First-principles data

## γ-titanium aluminide (P4/mmm)
PBEsol+DMFT results
largest lasting moment of a d shell in the paramagnet: 0.308 μB
largest instantaneous moment of a d shell: 1.661 μB
mass enhancement of the quasiparticles: 1.310

## Ni2AgSb (P4/mmm)
PET-OMat-S (machine-learned potential) results
bulk modulus: 124 GPa

## Sc6Sn2C (Fm-3m)
DFT (r2SCAN) results
log moment slope with log volume: 1.55
hydrostatic bulk modulus: 81.4 GPa

## KGaSe2 (C2/c)
r2SCAN+rVV10 results
energy above hull: 0.0 meV/atom
cohesive energy: 3.47 eV/atom
density: 3.96 g/cm³

## MnWO4 (P2/c)
B3LYP results
remark: in its own antiferromagnetic order
magnetic moment: 0.0 μB per atom

## Mg2Al2Se4S (P-3m1)
r2SCAN+rVV10 results
hydrostatic bulk modulus: 38.0 GPa

## LaPd2Au3 (Imm2)
DFT (r2SCAN) results
formation energy: -0.7 eV per atom

## LiCeSi2 (Pnma)
DFT (r2SCAN) results
magnetic moment: 0.0 μB per atom

## La2RhZn3Ga4 (P-4m2)
DFT (r2SCAN) results
states at the Fermi level per eV per atom of its element (La 5d): 0.87
states at the Fermi level per eV per atom of its element (La 4f): 0.093
states at the Fermi level per eV per atom of its element (Rh 4d): 0.96
states at the Fermi level per eV per atom of its element (Zn 3d): 0.017
states at the Fermi level per eV per atom of its element (Ga 4s): 0.047
states at the Fermi level per eV per atom of its element (Ga 4p): 0.45

## nickel orthoborate (011) surface (Pnnm), top layer O, then NiO, from the bulk band edges
r2SCAN+U results
surface ionization energy: 6.3 eV

## TiNbGe (Ima2)
MACE-MPA-0 (machine-learned potential) results
lowest optical phonon at the zone centre (negative if imaginary): 96.61 cm⁻¹

## TlBaBiBr6 (P-31c)
r2SCAN+rVV10 results
band centre from the valence band top (filled shells, Bi 6s): -9.71 eV
electrons per atom (filled shells, Bi 6p): 2.0
electrons per atom (filled shells, Br 4p): 5.5
band centre from the valence band top (filled shells, Br 4p): -1.75 eV

## Al7NAs6 (R3)
DFT (PBEsol) results
lowest optical phonon at the zone centre (negative if imaginary): 97.48 cm⁻¹
mean electronic relative permittivity: 9.936
long-wavelength refractive index (mean over directions): 3.152

## bismuth oxyselenide (I4/mmm)
DFT (r2SCAN) results
lowest optical phonon at the zone centre (negative if imaginary): 17.76 cm⁻¹

## BaVO3(IO3) (P1)
DFT (r2SCAN) results
energy above hull: 63 meV/atom
cohesive energy: 4.71 eV/atom
density: 4.76 g/cm³
formation energy with spin-orbit coupling: -1.921 eV/atom

## ceria (CeO2), N-on-O substitution (N_O)
r2SCAN with HSE06 band edges results
zero phonon line (electron capture at charge 0): 2.06 eV
relaxation energy (electron capture at charge 0): 0.58 eV
mean phonon energy (electron capture at charge 0): 43 meV
lower bound on the Huang Rhys factor (electron capture at charge 0): 13.6
classical barrier to nonradiative capture (electron capture at charge 0): 0.94 eV
emission peak if radiative (electron capture at charge 0): 1.48 eV

## Sr2CuO2Br (R-3m), Cu on Sr's site, in the growth that favours it most
r2SCAN with HSE06 band edges results
formation energy with Fermi level at valence band top (charge 0): 1.36 eV
formation energy with Fermi level at valence band top (charge -1): 3.17 eV
formation energy with Fermi level at valence band top (charge -2): 8.09 eV
formation energy with Fermi level at valence band top (charge -3): 12.23 eV

## alpha-gallium oxide (R-3c)
QSGW with the vertex results
band gap by QSGW with the vertex: 6.16 eV
least direct gap by QSGW with the vertex: 6.43 eV
experiment: band gap 5.1 eV (α, corundum), smallest direct gap 5.32 eV (corundum)

## Sr3CaPtO6 (R-3c), negative charge carriers (e⁻)
HSE06 + SOC results
Seebeck coefficient at 900 K (doping 1e+18 per cm³): -850 μV/K
Seebeck coefficient at 900 K (doping 1e+19 per cm³): -651 μV/K
Seebeck coefficient at 900 K (doping 1e+20 per cm³): -453 μV/K
Seebeck coefficient at 900 K (doping 1e+21 per cm³): -253 μV/K

## Rh5Ga2Si (Pbam)
DFT (r2SCAN) results
bulk modulus: 226 GPa

## MgZn7Se8 (F-43m)
r2SCAN + SOC results
valence split off energy: 0.37 eV
valence spin splitting: 0.00 meV
conduction spin splitting: 0.00 meV

## LiTaO2 (P6_3/mmc), O monovacancy (V_O)
DD-RSH-CAM results
transition level above valence band (0/-1): 2.18 eV
transition level below conduction band (0/-1): 0.78 eV
transition level above valence band (-1/-2): 2.67 eV
transition level below conduction band (-1/-2): 0.28 eV

## bcc tantalum, +1% uniaxial deformation along [001]
DFT-LDA results
density of states within about 0.2 eV of the Fermi level: 1.304 states/eV per atom
mean Fermi velocity: 6.240 10⁵ m/s
energy relative to the unstrained cell: 0.909 meV/atom
uniaxial stress, positive in tension: 1.702 GPa
Drude plasma energy (mean over directions): 8.972 eV
Drude plasma energy (in the basal plane): 9.020 eV
experiment: unstrained Ta (Im-3m): plasma energy 7.2 eV (295 K, Drude fit), plasma energy 6.2 eV

## ZnSc2Hf (P4/mmm)
DFT (PBEsol) results
formation energy: -0.2 eV per atom